Simulation summary

Within r²SCAN, tetragonal Li<sub>2</sub>Be<sub>2</sub>O<sub>3</sub> (No. 96) is found to have an atomic volume of 7 Å³ per atom.
monoclinic NbTaV<sub>2</sub>C<sub>4</sub> (No. 12) was studied in r²SCAN, where its atomic volume equals 10 Å³ per atom.
orthoferrite SmFeO3 (Pnma) was studied in vdW-DF3-opt2, where its atomic volume equals 12 Å³ per atom. Measurements on it find a volume of 11.63 Å³/atom (diffraction).
stannite Cu<sub>2</sub>CdSiTe<sub>4</sub> was studied in r²SCAN+rVV10, where its atomic volume equals 28 Å³ per atom.
Tl2FeHfO6 (R3) was studied in r²SCAN+U, where its atomic volume equals 13 Å³ per atom.
cubic MgPtPdAl (No. 216) was studied in r²SCAN+SOC, where its atomic volume equals 15 Å³ per atom.
Within r²SCAN, RhIrTaO6 (P42nm) is found to have an atomic volume of 11 Å³ per atom.
Within MACE-MPA-0 (machine-learned potential), trigonal Li<sub>2</sub>SnF<sub>6</sub> (No. 150) (-1% biaxial strain in the (10-10) plane) is found to have an atomic volume of 12 Å³ per atom.
Within HSE, Co3PtGeSi3 (R3) is found to have an atomic volume of 12 Å³ per atom.
Within r²SCAN, rhombohedral Al<sub>3</sub>NbO<sub>6</sub> (No. 148) is found to have an atomic volume of 9 Å³ per atom.
Within r²SCAN, the random-alloy phase of Al<sub>3.778</sub>In<sub>0.222</sub>C<sub>3</sub> (No. 166) is found to have an atomic volume of 12 Å³ per atom.
tetragonal ReAlGe (No. 107) was studied in r²SCAN+rVV10, where its atomic volume equals 14 Å³ per atom.
Within r²SCAN+rVV10, orthorhombic La<sub>3</sub>AsSe<sub>6</sub> (No. 36) is found to have an atomic volume of 30 Å³ per atom.
Within HSE, monoclinic LiAg<sub>2</sub>VS<sub>3</sub>Se (No. 8) is found to have an atomic volume of 28 Å³ per atom.
Within r²SCAN+rVV10, monoclinic YPtTiTe<sub>5</sub> (No. 12) is found to have an atomic volume of 28 Å³ per atom.
Within rev-vdW-DF2, cubic CuBC<sub>4</sub>N<sub>4</sub> (No. 215) is found to have an atomic volume of 16 Å³ per atom.